Simulation summary

Sr2CaGa in P4/mmm
functional: r2SCAN
energy of formation: -0.22 eV per atom

aluminum cesium sulfate (CsAl(SO4)2) in #164
functional: r2SCAN
quadrupole coupling size (Al): 1.51 MHz
highest NQR line (Al): 0.453 MHz
field gradient Vzz (S): -3.75 ×10²¹ V/m²
field gradient's asymmetry (S): 0.00
quadrupole coupling size (S): 6.29 MHz
highest NQR line (S): 3.14 MHz

zircon-type yttrium arsenate
functional: AFQMC on the volume (with the RPA's size correction and r2SCAN's curve)
bulk modulus by AFQMC: 136.8 GPa
volume by AFQMC: 13.03 Å³ per atom
experiment: bulk modulus 142 GPa (zircon, powder, 300 K, high-pressure XRD), volume 12.40 Å³/atom (diffraction)

CaLa4As5 in Immm
functional: r2SCAN+rVV10
wavelength (dip in reflectance): 610 nm
reflectance (dip in reflectance): 27 %

β-PtO2 in Pnnm, (100) surface, 6.7 Å film
functional: r2SCAN
surface energy: 1.97 J/m²

C18H18INOS in P-1
functional: r2SCAN+rVV10
quadrupole coupling size (N): 2.67 MHz
highest NQR line (N): 2.13 MHz
field gradient Vzz (S): 18.0 ×10²¹ V/m²
field gradient's asymmetry (S): 0.80
quadrupole coupling size (S): 30.2 MHz
highest NQR line (S): 16.6 MHz

Ni2NdSi2 in #139
functional: r2SCAN
interband ε2 (0.5 eV): 60
interband ε2 (0.75 eV): 33
interband ε2 (1 eV): 18
interband ε2 (1.25 eV): 14
interband ε2 (1.5 eV): 12
interband ε2 (2 eV): 8.7

BiIn3La12 in #123
functional: r2SCAN
states at the Fermi level: 1.24 per eV per atom

bismuth disulfide (BiS2) in #12, neutral missing sulfur atom (VS), S-rich
functional: r2SCAN+rVV10
defect formation energy: 0.66 eV

Zn2SiO4 in I-42d, at 3 GPa
functional: PBEsol
volume: 11.1 Å³ per atom
experiment: Zn2SiO4 (R-3) at ambient pressure: volume 12.42 Å³/atom (diffraction)

InSiS3 in P-31m
functional: r2SCAN
remark: doubtful: it includes the strain energy of another functional's geometry
energy of formation: -0.74 eV per atom

BaCaMg4P4 in Cmmm
functional: PBEsol
calculated smallest direct gap: 0.900 eV

CdHgSeS in #160
functional: HSE06
calculated band gap: 0.69 eV

Cs2PbCl6(110) on a Cs2SnCl6(110) substrate, fit 2
functional: r2SCAN+rVV10
work of separation: 0.409 J/m²
shortest distance across: 3.64 Å
interface dipole: -9.74e-06 eV

Nb3Au2 on InGaAs2(001)
functional: r2SCAN
interface energy: 0.36 J/m²

HfSiO4 in I41/amd, P on Si's site next to a vacancy of Hf
functional: PBE0
remark: P_Si–v_Hf(-5) may not be converged; P_Si–v_Hf can rearrange into a lower defect
transition level above valence band (-3/-5): 6.95 eV

dzharkenite (iron diselenide), selenium-site nitrogen (NSe), in the growth that favours it most
functional: r2SCAN with HSE06 band edges
formation energy with Fermi level at valence band top (charge +2): 1.35 eV
formation energy with Fermi level at valence band top (charge 0): 4.16 eV
formation energy with Fermi level at valence band top (charge -1): 5.73 eV

Fe2TaGa in Fm-3m
functional: r2SCAN
nearest neighbours (Fe–Ga): 2.59 Å
nearest neighbours (Fe–Ta): 2.59 Å

Nb6Mn3O11 in #164
functional: r2SCAN+U
shear modulus: 76.7 GPa
Young's modulus: 203 GPa
Poisson ratio: 0.33
density: 6.08 g/cm³
hydrostatic bulk modulus: 195 GPa
universal anisotropy index: 0.30

VSnTlF6 in #1
functional: r2SCAN+U
energy above hull: 42 meV/atom
density: 5.47 g/cm³
formation energy with spin-orbit coupling: -2.624 eV/atom

Bi3LiO4Br2 in #38
functional: r2SCAN
mean electron mass: 0.49 electron masses

TaMo2 in P4/mmm, (110) surface, 9.0 Å film
functional: HISS
calculated band gap: 0.00 eV

PtRh in #166
functional: r2SCAN
plasma frequency: 8.63 eV
rms Fermi velocity: 5.04 ×10⁵ m/s
resistivity times mean free path: 3.64 ×10⁻¹⁶ Ω m²
lowest plasma frequency: 8.51 eV
highest plasma frequency: 8.87 eV
resistivity times mean free path along best axis: 3.64 ×10⁻¹⁶ Ω m²

U3Tl2NaSe8 in #160
functional: r2SCAN+rVV10
volume: 33.2 Å³ per atom

Pd7Se4(100) on a MgS(100) substrate
functional: r2SCAN+rVV10
shortest distance across: 2.39 Å

KAsSe2 in #9
functional: r2SCAN+rVV10
energy of formation: -0.71 eV per atom

(100)-oriented Mg12Nd surface in #139
functional: r2SCAN
remark: on the NdMg4 side of (100), next to Mg and Nd
energy of H2's fragments side by side in r2SCAN: -1.06 eV

Ru3Tb2Si5 in #72
functional: r2SCAN
states at the Fermi level: 0.16 per eV per atom

CrAlIn2O6 in #146
functional: r2SCAN+U and HSE06
electronic permittivity: 4.17
ionic permittivity: 8.33
refractive index: 2.04
birefringence: 0.062
reflectance below the gap: 0.117
electronic polarisability: 13.0 Å³ per formula unit

B-type yttrium(III) oxide, at 300 K
functional: r2SCAN
lattice thermal conductivity: 4.6 W/(m K)
isotopically pure lattice thermal conductivity: 4.6 W/(m K)
lattice thermal conductivity in 100 nm grains: 3.3 W/(m K)
lattice thermal diffusivity: 1.9 mm²/s
isochoric heat capacity: 2.44 MJ/(m³ K)
heat capacity weighted anharmonic linewidth percent of frequency: 3.6
experiment: Y2O3 (cubic, Ia-3): thermal conductivity 13.5 W/(m K) (single crystal, 300 K)

RhLa3Ge2 in #62
functional: r2SCAN
volume: 26.7 Å³ per atom

GaCo5Zr2B2 in #127
functional: r2SCAN
states at the Fermi level per eV per atom of its element (Zr 4d): 0.27
states at the Fermi level per eV per atom of its element (Co 3d): 0.45
states at the Fermi level per eV per atom of its element (Ga 4s): 0.025
states at the Fermi level per eV per atom of its element (Ga 4p): 0.14
states at the Fermi level per eV per atom of its element (B 2p): 0.16